compound  symmetry  case  theory  remark  result  experiment
BaPd₈As₄  I4/m  -  DFT-r2SCAN  -  average Bader volume of Ba 28.6 Å³; average Bader volume of Pd 17.5 Å³; average Bader volume of As 18.5 Å³  -
HfPd₄Zn₂Ga  P4/mmm  -  DFT-r2SCAN  -  electric field gradient (EFG) Vzz at hafnium nuclei 6.28 ×10²¹ V/m²; EFG asymmetry parameter η at the Hf site 0.00; size of the Hf NMR quadrupolar coupling CQ 511 MHz; Hf NQR frequency ν_NQR (highest line) 110 MHz; electric field gradient (EFG) Vzz at palladium nuclei 5.79 ×10²¹ V/m²; EFG asymmetry parameter η at the Pd site 0.21  -
ScCuGe  P-62m  neutral vacant Cu site, Cu-rich limit  DFT-r2SCAN  -  E_form 1.2 eV  -
Hf₃TiN₂  Amm2  +1% biaxial (001) strain at constant perpendicular cell length  DFT-HSE06  -  mean density of states in a window of roughly ±0.2 eV centred on EF 0.316 states/eV per atom  -
NaGeP  P6₃mc  -  DFT-HSE06  -  calculated minimum direct energy gap 1.976 eV  -
Zn₄OS₃  P-43m  neutral vacant Zn site, Zn-rich limit  DFT-r2SCAN  -  E_form 4.1 eV  -
A15 Zr₃Au  -  -  DFT-r2SCAN  -  reflectivity at 450 nm 59 %; reflectivity at 550 nm 70 %; reflectivity at 633 nm 71 %; reflectivity at 650 nm 72 %  -
Hf₂Ag  I4/mmm  -  PBEsol + spin-orbit coupling  -  ωp (E ∥ a) 3.5 eV; ħω_p,c 3.6 eV  -
CuAlBr₄  P-42c  conduction electrons  r2SCAN + spin-orbit coupling  -  thermoelectric power at 300 K and a carrier density of 1e+18 cm⁻³ -351 uV/K; thermoelectric power at 300 K and a carrier density of 1e+19 cm⁻³ -167 uV/K; thermoelectric power at 300 K and a carrier density of 1e+20 cm⁻³ -47 uV/K  -
SrYCoO₄  I4mm  -  r2SCAN+U  -  longitudinal e_max 0.61 C m⁻²; maximum longitudinal piezoelectric strain coefficient 2.5 pC/N; largest shear piezoelectric modulus d 6.2 pC/N; unsigned hydrostatic piezo coefficient dh 0.1 pC/N; largest longitudinal piezoelectric voltage constant 20.7 mV m/N; highest thickness coupling coefficient k_t² 0.9 %  -
green phase BaDy₂CuO₅  -  evaluated at temperature T = 300 K  DFT-r2SCAN  -  cubic-to-harmonic force ratio in percent at classical thermal displacements 15; percent 4-phonon contribution to τ⁻¹ of heat-carrying phonons 6; coherence contribution to lattice thermal conductivity in percent 11  -
Sn₃GeTe₄  R3m  -  r2SCAN+rVV10  -  thermal expansion coefficient along the a axis at 300 K 22.0 10⁻⁶/K; axial thermal expansivity (1/b)(db/dT) at 300 K 22.0 10⁻⁶/K; linear thermal expansion coefficient along the c axis at 300 K -1.3 10⁻⁶/K  -
Sn₃Ge₃Si₁₀  Cm  Ga substitutional on Ge (site 1 of 3), sublattice concentration 1/6  DFT-HSE06  -  calculated gap between the highest occupied and lowest unoccupied levels 0.000 eV  -
MgHfRh₂  P4/mmm  -  DFT-r2SCAN  -  width of the photon-energy range with hyperbolic dispersion 0.00 eV; average interband contribution to Im(ε) in the 800–2500 nm range 45  -
Ti₂NiIr₂CuAl₂  P-4m2  -  DFT-r2SCAN  metallic, and in good metals electrons carry most of the heat  electronic thermal conductivity κe at 300 K estimated using the Wiedemann-Franz law 13 W/mK; B/G ratio 2.64; longitudinal elastic wave velocity (vl) 5.54 km/s; shear wave velocity 2.78 km/s; average acoustic velocity 3.11 km/s; Debye temperature θD 387 K; minimum lattice thermal conductivity 1.1 W/mK  -
BaSrZnS₃  Pnma  evaluated at temperature T = 300 K  r2SCAN+rVV10  -  κL 2.5 W/mK; lattice thermal conductivity without isotope scattering 2.6 W/mK; lattice thermal conductivity of a polycrystal with 100 nm grains 1.8 W/mK; lattice thermal diffusivity (D_lat) 1.6 mm²/s; constant-volume heat capacity 1.57 MJ/(m³ K); heat-capacity-weighted anharmonic linewidth (% of frequency) 1.7  -
GaN  -  pair made of a Li substitutional on Ga and a Mg substitutional on Ga  DFT-HSE06  shallow levels aren't counted  most negative stable charge state -3 e  -
Hf₄FeNiP₂  Pm  -  DFT-r2SCAN  -  per-atom electron population of the occupied P(3p) states 3.8; mean energy of the filled phosphorus 3p states measured from the Fermi level -4.64 eV  -
Cs₅BaI₈  I-4  -  DFT-r2SCAN  -  TC 8.2 K; magnetic ordering temperature in the mean-field approximation 143 K; Curie–Weiss temperature 143 K  -
V₃GaC₂  P6₃/mmc  -  r2SCAN with the coupling to phonons  -  electronic heat capacity coefficient calculated with r2SCAN, after any correction for spin-orbit interaction 11.64 mJ/(mol K²)  -
BaSrSn₂N₄  I-4  uniaxially strained by -1% along [110]  DFT-r2SCAN  without LO-TO splitting  highest-frequency Γ mode without LO–TO splitting 677 cm-1  -
BiSI  C2/m  -  MACE-MPA-0+D3(BJ) (machine-learned potential)  -  heat of formation -0.7 eV/atom  BiSI (Pnma): formation enthalpy -121.7 kJ/mol (powder, 298 K, EMF of concentration cells)
VMoSe₄  P-6m2  -  r2SCAN+rVV10  -  heat of formation -0.8 eV/atom  -
Mn₂Ru(CN)₆  P-31m  -  DFT-r2SCAN  -  N c-axis RMS displacement at 298 K 0.112 Å; u_rms,⊥c(N, 298 K) 0.122 Å  -